Computed values

SnBa2(100) in Pnma, terminated by Ba over Ba, from the bulk band edges by DFT (r2SCAN) -> surface ionization energy 1.88 eV
CuPd2La in Pnma by DFT (r2SCAN) -> volume 18.7 Å³ per atom
LuCsP2O7 in P21/c by DFT (r2SCAN) -> elastic constant (C44) 21.8 GPa, elastic constant (C55) 23.9 GPa, elastic constant (C66) 52.7 GPa, elastic constant (C15) 5.4 GPa, elastic constant (C25) 5.1 GPa, elastic constant (C35) 1.1 GPa
Al10Ru2Pr in Cmcm by DFT (r2SCAN) -> plasma frequency 2.20 eV, rms Fermi velocity 3.77 ×10⁵ m/s, resistivity times mean free path 41.8 ×10⁻¹⁶ Ω m², lowest plasma frequency 2.04 eV, highest plasma frequency 2.28 eV, resistivity times mean free path along best axis 38.8 ×10⁻¹⁶ Ω m²
In5As3Se3 in Pmm2, electrons by r2SCAN+SOC (remark: The undoped crystal's own electrons and holes change the coefficient by 10 μV/K or more up to 10¹⁸ per cm³ at 600 K and up to 10¹⁸ at 900 K, and the second set's often at heavier doping and lower temperature too. Those values hang on the gap, and on giving electrons and holes the same relaxation time. r2SCAN usually makes a gap too narrow. HSE06 gives these bands a gap of 0.85 eV) -> Seebeck coefficient at 300 K (doping 1e+18 per cm³) -181 μV/K, Seebeck coefficient at 300 K (doping 1e+19 per cm³) -59 μV/K
wurtzite zinc telluride, +1% [11-20] uniaxial strain by PET-OMAD-S+D3(BJ) (machine-learned potential) -> volume 27.1 Å³ per atom [experiment: unstrained ZnTe (P63mc): volume = 27.59 Å³/atom (diffraction)]
CoZrHf2 in Cmc21, -0.8% [100] uniaxial strain by hybrid DFT (HSE06) -> volume 19.4 Å³ per atom
Fe4VZr3 in P4/mmm by DFT (r2SCAN) -> shear modulus 51.7 GPa, Young's modulus 134 GPa, Poisson ratio 0.29, density 7.21 g/cm³, hydrostatic bulk modulus 108 GPa, universal anisotropy index 0.46
Ni4Pt3Co in P4/mmm, Mn dopant on a Pt site (site 2 of 2), with 16.7% manganese by DFT (PBEsol) -> density of states within about 0.4 eV of the Fermi level 1.293 states/eV per atom, spin polarisation near the Fermi level -37.80 %, net spin moment of the cell 13.67 μB, largest spin moment on one atom 3.438 μB
CdBr2, Tl substituting for Cd in a sheet, 1 in 12 by hybrid DFT (HSE06) -> computed widest gap near the Fermi level 2.228 eV, computed gap between filled and empty levels 0.847 eV, net spin moment of the cell 1 μB, largest spin moment on one atom 0.322 μB
K2LaBiS4 in P2/m by r2SCAN+rVV10 -> hole mass (along a) 0.46 m_e, hole mass (along b) 4.3 m_e
LiNb3O8 (lithium triniobate) in P21/c by DFT (r2SCAN) -> electrons per atom (filled shells, Nb 4d) 2.5, band centre from the valence band top (filled shells, Nb 4d) -3.41 eV, electrons per atom (filled shells, O 2p) 4.8, band centre from the valence band top (filled shells, O 2p) -2.07 eV
Sn4NiIr in R-3m by hybrid DFT (HSE06) -> energy of formation -0.28 eV per atom
SrAu5 in P6/mmm by DFT (r2SCAN) -> mean interband ε2 from 800 to 2500 nm 13
MoNi4 in I4/m, (101) surface, ending in Ni over Ni and Mo by DFT (r2SCAN) -> tensile surface stress averaged over directions 2.1 N/m
GaBa11Sb9 in Iba2 by r2SCAN+rVV10 -> band centre from the valence band top (filled shells, Sb 5s) -8.20 eV, electrons per atom (filled shells, Sb 5p) 4.6, band centre from the valence band top (filled shells, Sb 5p) -1.34 eV
interface between La2Ni3 and GaAs(100) by r2SCAN with HSE06 band edges (remark: this method failed its lab check) -> electron barrier 0.31 eV, hole barrier 0.91 eV
SnCsSe3 in P-1, F dopant on a Se site, 2i site at (0.34, 0.21, 0.95), under the growth conditions most favorable for the defect by r2SCAN+rVV10 with HSE06 band edges (remark: further charges may be stable) -> formation energy with Fermi level at valence band top (charge +1) -0.24 eV, formation energy with Fermi level at valence band top (charge -1) 2.81 eV
ordered CoGa0.5Al0.5 in P4/mmm by DFT (r2SCAN) -> electrons per atom (filled shells, Co 3d) 8.0, band centre from the Fermi level (filled shells, Co 3d) -1.83 eV, electrons per atom (filled shells, Ga 4s) 1.0, band centre from the Fermi level (filled shells, Ga 4s) -7.80 eV, electrons per atom (filled shells, Ga 4p) 2.4, band centre from the Fermi level (filled shells, Ga 4p) -4.55 eV
C24H24MnN6O4 in P-1 by r2SCAN+rVV10 -> energy above hull 184 meV/atom, cohesive energy 5.03 eV/atom, density 1.64 g/cm³
W4Ti(110) in I4/m, slab thickness = 10.0 Å by DFT (r2SCAN) -> density of states within about 0.2 eV of the Fermi level 0.858 states/eV per atom
TiAuIn in F-43m, (110) surface, ending in TiAuIn over TiAuIn by DFT (r2SCAN) -> work function 4.29 eV
YP5O14 (yttrium pentaphosphate) in C2/c, O self-interstitial by r2SCAN with HSE06 band edges -> zero phonon line (electron capture at charge -1) 4.62 eV, relaxation energy (electron capture at charge -1) 2.40 eV, emission peak if radiative (electron capture at charge -1) 2.22 eV, emission width at 300 K (electron capture at charge -1) 0.99 eV
PuMnRuSi2 in I-4m2 by DFT (r2SCAN) -> nearest neighbours (Mn–Si) 2.42 Å, nearest neighbours (Ru–Si) 2.42 Å, nearest neighbours (Pu–Si) 3.07 Å
AlNiS2(110) in I-42d, slab thickness = 7.3 Å by hybrid DFT (HSE06) -> net moment 0.25 μB per atom
BeZnSe2 in I-42d, 600 K by DFT (r2SCAN) -> lattice thermal conductivity (a) 7.9 W/(m K), lattice thermal conductivity (b) 7.9 W/(m K), lattice thermal conductivity (c) 8.0 W/(m K)
NbAgCs2S4(010) in Fddd, slab thickness = 17.6 Å by DFT (PBEsol) -> surface electron affinity 3.10 eV
TiN on AlGaAs2(110) by r2SCAN with HSE06 band edges (remark: this method failed a lab check: a barrier's change between two contacts on one III–V crystal; this method failed a lab check: a barrier's change between two nitrides or other such compounds on Si or Ge) -> electron barrier 0.75 eV, hole barrier 0.99 eV
CuLaCaGe3 in Fmmm by DFT (r2SCAN) -> mean Bader basin volume (Ca) 14.6 Å³, mean Bader basin volume (La) 23.2 Å³, mean Bader basin volume (Cu) 19.1 Å³, mean Bader basin volume (Ge) 25.1 Å³
NbHf2Se6 in C2/m by DFT-LDA -> density of states within about 0.2 eV of the Fermi level 0.378 states/eV per atom
Ni9MnW2 in P4/mmm by r2SCAN+SOC -> spin magnetisation 0.59 T
WNi6In in P4/mmm by PET-OMat-S (machine-learned potential) (remark: without LO-TO splitting) -> top optical phonon 261 cm⁻¹